Simulation summary

r2SCAN+U gives KTi3Si2O25P6 (space group P-31c) a theoretical E<sub>gap</sub> of 0.00 eV.

HSE06 predicts that ThSiSe (space group I4/mmm, no. 139) has a theoretical E<sub>gap</sub> of 0.00 eV.

r2SCAN+rVV10 gives NaSbTe<sub>2</sub> (space group R-3m, no. 166) a theoretical E<sub>gap</sub> of 0.97 eV. In the lab, NaSbTe2 (alloy, Fm-3m) shows a band gap of 0.47 eV.

r2SCAN+SOC gives SnInAg (space group C2/m, no. 12) ([001] axis strained uniaxially by +2%) a theoretical E<sub>gap</sub> of 0.00 eV.

HSE06 gives AlGa<sub>2</sub>InP<sub>4</sub> (space group Pmm2, no. 25) a theoretical E<sub>gap</sub> of 2.23 eV.

HSE06 gives PuPbRb<sub>2</sub>Te<sub>4</sub> (space group P2/m, no. 10) (remark: HSE06 closes the semilocal gap, though in our runs on magnetic salts it nearly always widened so narrow a gap, so its electrons may have settled in another state) a theoretical E<sub>gap</sub> of 0.00 eV.

HSE06 predicts that FeTa<sub>3</sub> (space group P4/mmm, no. 123) has a theoretical E<sub>gap</sub> of 0.00 eV.

HSE06 gives NaAcFeH6 (space group P3m1) a theoretical E<sub>gap</sub> of 2.94 eV.